- orthorhombic Ag$_{2}$SrGeS$_{4}$ (No. 23): DFT-r2SCAN largest shear thickness coupling k2 0.9 %, largest clamped film e31f 0.17 C/m², largest harvesting figure 0.26 GPa
- amorphous W76La24: DFT-r2SCAN (remark: a learned potential made the glass; the alloy has partly unmixed) harmonic heat capacity (500 K) 0.143 J/(g K), harmonic heat capacity (600 K) 0.143 J/(g K)
- triclinic CrAl$_{3}$Ca$_{4}$SiBO$_{14}$ (No. 1): r2SCAN+U and HSE06 highest polar longitudinal frequency 1109 cm-1
- tetragonal Au$_{4}$Ta (No. 139), niobium-for-tantalum substitution, substitution level 1/5: vdW-DF-C09 density of states within about 0.4 eV of the Fermi level 0.470 states/eV per atom
- orthorhombic Gd$_{5}$Si$_{4}$ (No. 62): DFT-r2SCAN states at the Fermi level 0.35 per eV per atom
- orthorhombic AgW (No. 67), (001) face, d$_{slab}$ = 9.3 Å: HSEsol computed band gap 0.00 eV
- rhombohedral Mo$_{6}$CoSe$_{8}$ (No. 148): DFT-r2SCAN density 6.95 g/cm³, energy above competing phases 101 meV/atom, cohesive energy 4.41 eV/atom, states at Fermi level 0.53 per eV per atom
- rhombohedral Cd$_{3}$YCs$_{2}$F$_{12}$ (No. 166): DFT-r2SCAN field gradient Vzz (Cs) 0.54 ×10²¹ V/m², field gradient's asymmetry (Cs) 0.00, quadrupole coupling size (Cs) 0.045 MHz, highest NQR line (Cs) 0.010 MHz, field gradient Vzz (Y) 4.42 ×10²¹ V/m², field gradient's asymmetry (Y) 0.00
- monoclinic SnSi$_{2}$Se$_{6}$ (No. 15): r2SCAN+rVV10 mean Bader charge (Sn) 1.26 e, mean Bader charge (Si) 2.20 e, mean Bader charge (Se) -0.94 e
- monoclinic TiLu$_{2}$O$_{5}$ (No. 15), CB electrons: HSE06 + SOC highest power factor over relaxation time (300 K) 11 ×10¹⁰ W/(m K² s), highest power factor over relaxation time (600 K) 20 ×10¹⁰ W/(m K² s), highest power factor over relaxation time (900 K) 24 ×10¹⁰ W/(m K² s)
- L12 SnPd$_{3}$ (No. 221), p-type conduction: r2SCAN + SOC (remark: The undoped crystal's own electrons and holes change the coefficient by 10 μV/K or more up to 10²¹ per cm³ at 300 K, up to 10²¹ at 600 K and up to 10²¹ at 900 K, and the second set's often at heavier doping and lower temperature too. Those values hang on the overlap, and on giving electrons and holes the same relaxation time) Seebeck coefficient at 300 K (doping 1e+18 per cm³) 43 μV/K, Seebeck coefficient at 300 K (doping 1e+19 per cm³) 43 μV/K, Seebeck coefficient at 300 K (doping 1e+20 per cm³) 43 μV/K, Seebeck coefficient at 300 K (doping 1e+21 per cm³) 41 μV/K
- Mg3HgO4 (Cmmm), Gd on Hg's site: DFT-HSE06 (remark: 4f levels left out) transition level above valence band (+1/0) 2.15 eV, transition level below conduction band (+1/0) 0.00 eV
- orthorhombic yttrium trifluoride (No. 62), CB electrons: HSE06 + SOC Seebeck coefficient at 600 K (doping 1e+18 per cm³) -794 μV/K, Seebeck coefficient at 600 K (doping 1e+19 per cm³) -596 μV/K, Seebeck coefficient at 600 K (doping 1e+20 per cm³) -397 μV/K, Seebeck coefficient at 600 K (doping 1e+21 per cm³) -201 μV/K
- RhPd3Pt4 (Immm): DFT-r2SCAN plasma frequency 7.22 eV, rms Fermi velocity 4.95 ×10⁵ m/s, resistivity times mean free path 5.18 ×10⁻¹⁶ Ω m², lowest plasma frequency 5.90 eV, highest plasma frequency 8.03 eV, resistivity times mean free path along best axis 4.12 ×10⁻¹⁶ Ω m²
- rhombohedral HfCaAsP (No. 160): DFT-r2SCAN mean Bader charge (Ca) 1.42 e, mean Bader charge (Hf) 1.94 e, mean Bader charge (As) -1.62 e, mean Bader charge (P) -1.73 e
- triclinic Al$_{11}$Re$_{4}$ (No. 2): DFT-r2SCAN elastic constant (C24) 9.4 GPa, elastic constant (C25) 3.3 GPa, elastic constant (C26) -3.9 GPa, elastic constant (C34) 1.3 GPa, elastic constant (C35) 6.8 GPa, elastic constant (C36) -18.4 GPa
- rhombohedral Al$_{5}$P$_{2}$As$_{2}$Bi (No. 160): DFT-r2SCAN lowest optical phonon at the zone centre (negative if imaginary) 38.37 cm⁻¹
- tetragonal Ta$_{2}$HgO$_{6}$ (No. 136), biaxial ε$_{∥}$ = -1.5%, (001) plane: DFT-PBEsol energy relative to the unstrained cell 4.369 meV/atom, mean in-plane stress, positive in tension -3.340 GPa
- tetragonal Ti$_{2}$GeO$_{6}$ (No. 136): DFT-HSE06 computed band gap 3.02 eV
- LaRhIn4Si2 (P4/mmm): DFT-HSE06 lowest optical phonon at the zone centre (negative if imaginary) 52.31 cm⁻¹
- Pb2Bi (P-3m1): optB86b-vdW formation energy 0.04 eV/atom
- monoclinic C$_{8}$H$_{20}$N$_{2}$O$_{2}$S (No. 15): r2SCAN+rVV10 energy above hull 117 meV/atom, cohesive energy 4.12 eV/atom, density 1.27 g/cm³
- K$_{4}$Si$_{23}$ clathrate: B3LYP volume 20.8 Å³/atom; vs observed: volume 20.24 Å³/atom (diffraction)
- Co7Al (Fm-3m): PBEsol+DMFT largest lasting moment of a d shell in the paramagnet 0.717 μB, largest instantaneous moment of a d shell 1.638 μB, mass enhancement of the quasiparticles 2.062